compound  space group  system  functional  remark  energy of formation [eV per atom]  lab value
Ga₄Ge₂SeS  I4̄  -  mBEEF  doubtful: the cell isn't fully relaxed  -0.29  -
CrIr₄Ga₃  P4/mmm  -  r2SCAN  -  -0.40  -
BaMgF₄  Cmc2₁  -  r2SCAN+D3  -  -4.05  -
Cs₂LiTbCl₆  Fm3̄m  -  r2SCAN+rVV10  -  -2.54  -
Nb₂WSi₂  P4/mbm  -  r2SCAN+SOC  -  -0.52  -
Al₆NP₅  Pmm2  -  r2SCAN  -  -0.76  -
TiPtNi₂  Cmcm  -  AM05  doubtful: it includes the strain energy of another functional's geometry  -0.67  -
FeInO  P4/mmm  -  r2SCAN+rVV10  -  -0.67  -
PO₂F  Pna2₁  -  HSE06  -  -2.27  -
MgMo2B2  Cmmm  -  r2SCAN  -  -0.27  -
TaNi₂Si₂  I4/mmm  -  HSE06  -  -0.57  -
Sc3Mg5  Cmmm  -  r2SCAN  -  -0.03  -
Hf₂Se  Pnnm  -  r2SCAN  -  -0.85  -
MgAl₂SiP₄  I4̄  -  r2SCAN  -  -0.60  -
SrAgPoF  P4/nmm  -  r2SCAN  -  -2.02  -
Hf₆C  P3̄1m  -  r2SCAN+SOC  -  -0.30  -
Mg₄ZnS₂Se₃  Imm2  -  r2SCAN  -  -1.40  -
Pt2NiZn  I4/mmm  spins ferromagnetic  r2SCAN  -  -0.37  -
Ga5AlN4Sb2  Pmm2  -  MACE-MPA-0 (machine-learned potential)  -  -0.19  -
Ti₅NbCo₄  P4/mmm  -  r2SCAN  -  -0.31  -
RbCaSbBr₆  P312  -  r2SCAN  -  -1.65  -
Pd₅Ga₆  Immm  -  r2SCAN  -  -0.53  -
MgAuSb  F4̄3m  -  r2SCAN-L  -  -0.39  -
Sr₅In₂Bi₆  Pbam  -  r2SCAN+rVV10  -  -0.86  -
TiFe₂Ir  F4̄3m  -  r2SCAN  -  -0.43  -
cubic perovskite BaMoO₃  -  -  PBEsol  -  -2.52  formation enthalpy -1228 kJ/mol (cubic perovskite, powder, 298.15 K, oxygen bomb calorimetry)
CaInSn₂  P4/mmm  -  r2SCAN  -  -0.38  -
InAl₂As₂Sb  Cm  -  vdW-DF2  -  -0.37  -
Mg₂Au₂Sn  P4/mbm  -  r2SCAN  -  -0.44  -
Sc₂Ni₁₂P₇  P6̄  -  PBEsol  -  -0.85  -
C₅H₉FN₂O₃  P2₁2₁2₁  -  r2SCAN+rVV10  -  -0.61  -
ZnBeO₂  I4̄2d  -  r2SCAN  -  -2.26  -